Computed values

According to r2SCAN+rVV10, orthorhombic BiCuSBr2 (Cmcm, No. 63) has a density of 6.58 g/cm³, an energy relative to the most stable decomposition products of 60 meV/atom and an E_coh per atom of 3.07 eV atom⁻¹. According to DFT (r2SCAN), orthorhombic BaPd5Pb3 (Cmcm, No. 63) (no spin) has a density of 10.36 g/cm³, an E_coh per atom of 3.87 eV atom⁻¹ and a N(EF) of 0.44 per eV per atom. At the DFT (r2SCAN) level, tetragonal YIr2Ge2 (I4/mmm, No. 139) shows a density of 11.72 g/cm³, an energy relative to the most stable decomposition products of 12 meV/atom, an E_coh per atom of 6.06 eV atom⁻¹ and a N(EF) of 0.34 per eV per atom. According to DFT (r2SCAN), CaMgRhH5 (Imm2) has a density of 3.47 g/cm³, an energy relative to the most stable decomposition products of 26 meV/atom and an E_coh per atom of 3.12 eV atom⁻¹. According to DFT (r2SCAN), tetragonal SrZn2Ge2 (I4/mmm, No. 139) has a density of 5.96 g/cm³, an E_coh per atom of 2.92 eV atom⁻¹ and a N(EF) of 0.165 per eV per atom. When KMnCl3 (tetragonal perovskite) is measured, the density is 2.67 g/cm³ (flotation in toluene). According to DFT (r2SCAN), KMnCl3 (Pnma) has a density of 2.72 g/cm³, an energy relative to the most stable decomposition products of -16 meV/atom and an E_coh per atom of 3.50 eV atom⁻¹. According to DFT (r2SCAN), monoclinic Ca4Pd5Au3 (P2/m, No. 10) has a density of 9.05 g/cm³, an E_coh per atom of 4.01 eV atom⁻¹ and a N(EF) of 0.332 per eV per atom. According to DFT (r2SCAN), monoclinic KNaTi2O5 (Cm, No. 8) has a density of 2.96 g/cm³, an energy relative to the most stable decomposition products of 39 meV/atom and an E_coh per atom of 5.71 eV atom⁻¹. According to DFT (r2SCAN), Gd2InGe2 (P4/mbm) has a density of 8.18 g/cm³, an energy relative to the most stable decomposition products of -16 meV/atom, an E_coh per atom of 4.42 eV atom⁻¹ and a N(EF) of 0.50 per eV per atom. According to DFT (r2SCAN), Rb2LiVCl6 (R-3m) has a density of 2.93 g/cm³, an energy relative to the most stable decomposition products of -8 meV/atom and an E_coh per atom of 3.58 eV atom⁻¹. At the DFT-PBE level, tetragonal DyVO4 (I4_1/amd, No. 141) shows a density of 5.65 g/cm³ and an energy relative to the most stable decomposition products of -200 meV/atom. According to r2SCAN+U, triclinic LiZnFeV2O8 (P1, No. 1) has a density of 3.72 g/cm³. Measurements on TiNiSb (F-43m) find a = 5.872 Å (diffraction). According to DFT-PBEsol, cubic TiNiSb (F-43m, No. 216) has a density of 7.488 g/cm³, a mean nearest-neighbour distance of 2.543 Å, a lattice parameter a of 5.873 Å and an average Ni-site bond length (8 nearest neighbors) of 2.543 Å. At the DFT (r2SCAN) level, Cs2TaSbO6 (C2/m) shows a density of 6.21 g/cm³, an energy relative to the most stable decomposition products of 3 meV/atom and an E_coh per atom of 5.17 eV atom⁻¹. As measured, MgS (Fm-3m) has a cohesive energy of 739 kJ/mol (heats of formation). As measured, MgS (cubic, Fm-3m) has a density of 2.68 g/cm³ (298 K). At the DFT (r2SCAN) level, hexagonal MgS (P6_3/mmc, No. 194) shows a density of 2.22 g/cm³, an energy relative to the most stable decomposition products of 48 meV/atom and an E_coh per atom of 3.96 eV atom⁻¹. At the DFT (r2SCAN) level, hexagonal LaPd2H2 (P6/mmm, No. 191) shows a density of 8.41 g/cm³, an energy relative to the most stable decomposition products of 63 meV/atom, an E_coh per atom of 3.97 eV atom⁻¹ and a N(EF) of 0.28 per eV per atom.